{"compound": "Ho2RuGa", "space_group": "#123", "method": "r²SCAN", "D_calc [g/cm^3]": 10.02, "energy relative to competing phases [meV atom⁻¹]": 18, "total DOS at the Fermi energy [per eV per atom]": 0.40}
{"compound": "AlI2Br", "space_group": "#12", "method": "r²SCAN+rVV10, harmonic", "r2SCAN frequency of the lowest optical mode at Γ (negative values denote imaginary frequencies) [1/cm]": 23, "ω_max(Γ) (r2SCAN, no LO-TO splitting) [1/cm]": 412, "lowest r2SCAN phonon frequency at zone-boundary points q = G/2 (negative if imaginary) [1/cm]": 16, "phonon ω_min (r2SCAN, negative if imaginary, else 0) [1/cm]": 0, "max. phonon freq. (r2SCAN) [1/cm]": 441, "mean phonon wavenumber at the r²SCAN level [1/cm]": 138}
{"compound": "ZrGeSb", "space_group": "P4/nmm", "method": "r²SCAN, from the optical spectrum", "free-carrier plasma energy [eV]": 4.45}
{"compound": "LaNiZn4", "space_group": "#187", "method": "r²SCAN", "compression modulus [GPa]": 92}
{"compound": "LuCo2P2", "space_group": "#139", "method": "r²SCAN", "shear modulus G [GPa]": 111.2, "E [GPa]": 274}
{"compound": "CaPtGe", "space_group": "#198", "method": "r²SCAN", "atomic volume [Å^3/atom]": 22.4, "lab value": "CaPtGe (Pnma): volume = 19.59 Å³/atom (diffraction)"}
{"compound": "AlPO4", "space_group": "Cmcm", "method": "r²SCAN+rVV10", "E_f [eV atom⁻¹]": -2.86, "lab value": "AlPO4 (phase not stated): formation enthalpy = -1733.8 kJ/mol (single crystal, 298 K)"}
{"compound": "Rb2PuCl6", "space_group": "#186", "method": "r²SCAN+rVV10", "remark": "the magnetic order is undecided", "largest site-resolved magnetic moment [μ_B]": 3.85, "net magnetization [T]": 0.17, "E(lowest non-FM order) − E(FM) [meV per magnetic atom]": 0.0}